Calculated properties

crystal	space group	system	functional	remark	result	experiment
β-Li₃Sb	-	-	r²SCAN	-	heaviest directional mass among electrons and holes 0.36 m₀	-
MgI2	-	sheet	PBE+D3(BJ)	-	formation energy per atom -1.3 eV atom⁻¹	-
Li₂GeO₃	Cmc2₁	-	PBE0	-	calculated E_g 6.5 eV	optical gap 6.0 eV
K₂BaTa₂O₇	I4/mmm	-	r²SCAN	-	calculated smallest valence-to-conduction band separation at the same k-point 2.93 eV	-
Ti2GaAl	P4/mmm	-	r²SCAN	-	theoretical density 5.09 g/cm³; energy relative to competing phases 7 meV/atom; E_coh 4.44 eV atom⁻¹; electronic DOS g(E_F) 0.69 per eV per atom	-
NiHfN₂	I4₁/amd	-	r²SCAN	-	volume per atom 11 Å3/atom	-
3R β-CuSCN	R3m	-	r2SCAN+rVV10	-	theoretical density 3.04 g/cm³; energy relative to competing phases 302 meV/atom; E_coh 4.78 eV atom⁻¹	CuSCN (phase not stated): density 2.85 g/cm³ (288 to 298 K)
WAl₃	C2/m	-	r²SCAN	-	net magnetization 0.0 μ_B/atom	-
AuV₂F₃	I4/mmm	-	r2SCAN+U	-	formation energy per atom -1.6 eV atom⁻¹	-
AgZn2InS4	I-42m	-	r²SCAN	without LO-TO splitting	ω_max(Γ) 335 cm-1	-
Zr2Sb	I4/mmm	-	PBE	-	net magnetization 0.0 μ_B/atom	-
Li6AlSn	P4/mmm	-	r2SCAN, from the optical spectrum	-	Drude plasma frequency 5.66 eV	-
Pt2SeTe	-	sheet, two layers, parallel, Se over Pt	LDA	-	near-Fermi-level density of states (DOS, window half-width ≈ 0.2 eV) 0.570 states/eV per atom	-
PbHgSe2	-	sheet, +0.75% biaxial strain in its plane	GLLB-SC	doubtful	directionally averaged hole effective mass (harmonic mean) 0.110 m₀	-
K₃B₆O₁₀Br	R3m	-	r²SCAN	-	theoretical density 2.68 g/cm³; energy relative to competing phases -12 meV/atom; E_coh 6.01 eV atom⁻¹	-
Li₂BeSiO₄	I-4	-	r²SCAN	-	net magnetization 0.0 μ_B/atom	-
PbFI	-	nanosheet, +0.75% biaxial strain in its plane	PBEsol	-	E(ε) − E(0) 0.268 meV/atom; average in-plane stress σ_2D (+ tensile, − compressive) 0.436 N/m	-
Pt3Sn2Se6	P3m1	-	DD-r2SCANH with spin-orbit coupling	-	offset of the lowest direct gap above the band gap computed with DD-r²SCANH 0.00 eV	-
B1 BaSe	-	-	PBE	-	bulk modulus B 36 GPa	bulk modulus 43.4 GPa
PbSc₂S₄	Pnma	-	HSEsol	-	net magnetization 0.0 μ_B/atom	-
B2 NiGa	-	-	r²SCAN	-	theoretical density 8.95 g/cm³; energy relative to competing phases 40 meV/atom; E_coh 4.11 eV atom⁻¹; electronic DOS g(E_F) 0.40 per eV per atom	-
HgCoSe₂	I-42d	-	r²SCAN	-	maximum atomic magnetic moment μ_max 2.26 μ_B; J_s 0.00 T; min(E_non-FM) − E_FM -133 meV per magnetic atom	-
Be₃CdTe₄	P-43m	-	PBEsol	-	bulk modulus B 55 GPa	-
GaN: GaN with 1 C, 1 Si and 2 H added, and 1 Ga removed, in charge state +2, structure fa6757	-	-	r²SCAN	-	energy change from the start -0.20 eV	-
zircon-type LuPO₄	I4₁/amd	-	PBE	-	formation energy per atom -2.9 eV atom⁻¹	formation enthalpy -1956 kJ/mol, or -3.378 eV/atom (powder, 298.15 K, oxide-melt solution calorimetry)
ordered Sn₀.₅Si₀.₅O₂	Cmmm	+2.4% biaxial strain in the (001) plane, other dimensions held	GW (G0W0 from PBE)	-	calculated minimum direct band gap 3.492 eV	-
FeNiAl2	Fm-3m	no spin	r²SCAN	-	formation energy per atom -0.4 eV atom⁻¹	AlFe0.5Ni0.5 (alloy, Pm-3m): formation enthalpy -89 kJ/mol (high-temperature direct synthesis calorimetry)
Pt₃RhTe₅	P-3m1	-	r2SCAN+rVV10	-	formation energy per atom -0.4 eV atom⁻¹	-
Sr₂PN₃	Cm	-	HSE06	-	calculated smallest valence-to-conduction band separation at the same k-point 3.46 eV; theoretical density 4.70 g/cm³; energy relative to competing phases 37 meV/atom	-
BaMn₅Sb₄	I-4m2	-	r2SCAN+rVV10	-	formation energy per atom -0.4 eV atom⁻¹	-
La2PtIn	Fm-3m	-	PBE	-	net magnetization 0.0 μ_B/atom	-
NaTlMg2Cl6	P-31m	-	r2SCAN+rVV10	-	calculated E_g 5.2 eV	-